Task: estimate the r2SCAN result for CaRh3Ge2 [Imma].
Answer: V/N 17 Å3/atom

Q: What does r2SCAN give for CsClO3 [R3m]?
A: The high-frequency dielectric constant ε_∞ is 2.44, the min. optical phonon freq. (Γ point) is 79 cm^-1, the maximum phonon frequency ω_max at Γ (with NAC) is 1016 cm^-1 and the average frequency of the IR-active modes is 93 cm^-1.

Q: What does r2SCAN+rVV10 give for SiP2 [R3]?
A: The crystal density is 3.15 g/cm3, the energy relative to competing phases is 172 meV atom⁻¹, the crystal binding energy relative to isolated atoms is 3.97 eV per atom and the D(E_F) is 0.18 per eV per atom.

Task: estimate the r2SCAN result for Be3TaBO7 [R3m].
Answer: V/N 9 Å3/atom

Q: What does r2SCAN give for K3Mn2O8 [R-3m]?
A: The crystal density is 2.95 g/cm3, the crystal binding energy relative to isolated atoms is 4.17 eV per atom and the D(E_F) is 0.49 per eV per atom.

Task: estimate the r2SCAN result for BaSrAsI [R3m].
Answer: crystal density 4.53 g/cm3, energy relative to competing phases 6 meV atom⁻¹ and crystal binding energy relative to isolated atoms 3.72 eV per atom

Q: What does r2SCAN+rVV10 give for Tl4V2O6(OH)2·H2O [C2]?
A: The magnetic moment is 0.0 μ_B/atom.

Measurements on GaLiSe2 (Pna21) find a volume of 22.98 Å³/atom (diffraction).
Task: estimate the PBE+D3 result for GaLiSe2 [P-3m1].
Answer: V/N 19 Å3/atom

Task: estimate the r2SCAN result for Na2Bi2Al2O7 [P-3].
Answer: crystal density 5.30 g/cm3, energy relative to competing phases 43 meV atom⁻¹ and crystal binding energy relative to isolated atoms 4.78 eV per atom

Task: estimate the LDA result for cubic Rb2Se ((001)-plane biaxial strain: -2.25%, cell clamped out of plane).
Answer: calculated electronic band gap 1.7 eV

Q: What does PBEsol give for zincblende BSb?
A: The Poisson's ratio (Voigt–Reuss–Hill average) is 0.182, the Vickers hardness H_V from an empirical formula is 12.96 GPa, the polycrystalline longitudinal sound velocity is 5.995 km/s, the transverse elastic wave velocity in the polycrystal is 3.738 km/s and the elastic-constant Debye temperature T_D is 468.6 K.

Q: What does r2SCAN give for Os3RuHf4 [I4/mmm]?
A: The crystal density is 16.90 g/cm3, the energy relative to competing phases is 1 meV atom⁻¹, the crystal binding energy relative to isolated atoms is 7.81 eV per atom and the D(E_F) is 0.13 per eV per atom.